r2SCAN meta-GGA gives Ta2AlCo5 (space group C222) (-1.2% uniaxial strain along [100]) a volume per atom of 12.5 Å³ per atom.
r2SCAN meta-GGA gives YScCu2Ge2 (space group P-3m1) a volume per atom of 17.7 Å³ per atom.
r2SCAN meta-GGA gives WSe3O12 (space group C2) (+2% uniaxial strain along [001]) a volume per atom of 9.8 Å³ per atom.
r2SCAN meta-GGA gives La3O4Br (space group Cmcm) a volume per atom of 20.8 Å³ per atom.
DFT (PBEsol) predicts that rhombohedral Al4ZrTi2O12 (space group R-3) (under uniaxial strain of -3% in the [11-20] direction) has a volume per atom of 9.7 Å³ per atom.
DFT-LDA predicts that trigonal W2MoSe4Te2 (space group P3m1) has a volume per atom of 21.7 Å³ per atom.
HSE06 hybrid DFT gives tetragonal TaRhPtPd (space group I-4m2) a volume per atom of 15.0 Å³ per atom.
r2SCAN+SOC gives monoclinic Ta4CN3 (space group P2/m) a volume per atom of 10.7 Å³ per atom.
When unstrained AgF2 (Pbca) is measured, the volume is 13.80 Å³/atom (diffraction). rVV10 predicts that orthorhombic silver difluoride (space group Cmce) ((010) in-plane biaxial strain of +0.5%) has a volume per atom of 14.5 Å³ per atom.
PET-MAD-S 1.6+D3(BJ) (machine-learned potential) predicts that tetragonal CFN (space group P4/nmm) has a volume per atom of 17.4 Å³ per atom.
HSE06 hybrid DFT gives monoclinic Al3PAsSb (space group Cm) a volume per atom of 24.1 Å³ per atom.
r2SCAN meta-GGA gives cubic NbNiIn (space group F-43m) a volume per atom of 17.6 Å³ per atom.